Cr<sub>3</sub>FeRh<sub>4</sub> (space group I4/mmm) | r²SCAN | mean Cr Bader volume 10.3 Å³ | mean Fe Bader volume 10.7 Å³ | mean Rh Bader volume 16.4 Å³
LaTiNbO<sub>6</sub> (space group C2) | r²SCAN | highest linear electro-optical (Pockels) coefficient 1.58 pm/V | max. electro-optic FOM (n³r) 17.1 pm/V | highest n³r normalized by the relative permittivity in the field direction 0.52 pm/V
BeAl<sub>2</sub>GeN<sub>4</sub> (space group Pmn2<sub>1</sub>) | HSE06 | formation enthalpy -1.08 eV per atom
BaMgAu2Zn2 (space group P-3m1) | GGA-PBEsol (remark: doubtful) | c-axis Drude plasma frequency 2.723 eV | ρ × λ parallel to the c axis 34.66 10⁻¹⁶ Ω m²
UB<sub>12</sub>H<sub>12</sub> (space group P31c) | r²SCAN | bulk modulus B<sub>0</sub> 27 GPa
LaRu<sub>2</sub>Ge<sub>2</sub> (space group I4/mmm) | r²SCAN | modulus of rigidity 66 GPa | Young's modulus E 168 GPa
AlH<sub>3</sub> (alane) (space group Pnnm) | r²SCAN | formation enthalpy -0.05 eV per atom [measured: formation enthalpy -7.1 kJ/mol (powder, DSC)]
Ba<sub>3</sub>Er<sub>2</sub>O<sub>5</sub>Cl<sub>2</sub> (space group I4/mmm) | r²SCAN | mean Ba Bader volume 24.8 Å³ | mean Er Bader volume 12.7 Å³ | mean O Bader volume 15.5 Å³ | mean Cl Bader volume 30.8 Å³
CsFeAlH<sub>6</sub> (space group P312) | r²SCAN | distance to the convex hull 0.0 meV per atom | cohesive energy per atom 2.77 eV per atom | ρ<sub>calc</sub> 3.49 g/cm3
LaGeS<sub>3</sub> (space group P2<sub>1</sub>/c) | r²SCAN | modulus of rigidity 22.9 GPa | Young's modulus E 59.2 GPa | Poisson's ratio 0.29 | ρ<sub>calc</sub> 4.24 g/cm3 | bulk modulus −V(∂P/∂V) 46.9 GPa | universal elastic anisotropy index 0.40
Rb2RuBr2Cl4 (space group I4/mmm) | r2SCAN+rVV10 shifted to the HSE06 gap | refractive index in the long-wavelength limit 2.04 | high-frequency relative permittivity 4.15 | RI at 589 nm 1.90 | long-wavelength birefringence 0.124 | birefringence value (Δn) at λ = 589 nm 0.760 | absorption threshold for vertical transitions at α = 1 μm⁻¹ 1.83 eV
PbFI on WSi2N4 | r2SCAN+rVV10 | adhesion energy 14.31 meV Å⁻² | interface spacing 3.546 Å | interfacial dipole step ΔV 0.029 eV